DFT results

delta-Gd₂Si₂O₇ (Pnma, orthorhombic)
functional: PBEsol
remark: without LO-TO splitting
highest zone-center phonon frequency: 1013 cm-1

CaNb₂Ru₃ (P4/mmm, tetragonal)
functional: PBEsol
remark: without LO-TO splitting
highest zone-center phonon frequency: 260 cm-1

Fe₅Pt₆Mn (Cmmm, orthorhombic)
functional: PET-OMat-S (machine-learned potential)
remark: without LO-TO splitting
highest zone-center phonon frequency: 246 cm-1

HfTiO₄ (I4₁md, tetragonal), uniaxial [001] strain of +3.6%, laterally clamped
functional: PBEsol
remark: without LO-TO splitting
highest zone-center phonon frequency: 765 cm-1

CrO2 (Fm-3m), on the lattice of WO2
functional: HSE06
remark: without LO-TO splitting
highest zone-center phonon frequency: 523 cm-1
experiment: unstrained CrO2 (P42/mnm): highest zone-centre phonon = 682 cm⁻¹ (polarized Raman spectroscopy)

FrBrCl (C2/m), at 2 GPa
functional: r²SCAN
remark: without LO-TO splitting
highest zone-center phonon frequency: 249 cm-1

NaBaAgPbSe4 (I-4)
functional: SevenNet-0 (machine-learned potential)
remark: without LO-TO splitting
highest zone-center phonon frequency: 178 cm-1

CuTaSn (P6₃/mmc, hexagonal)
functional: PBEsol
remark: without LO-TO splitting
highest zone-center phonon frequency: 207 cm-1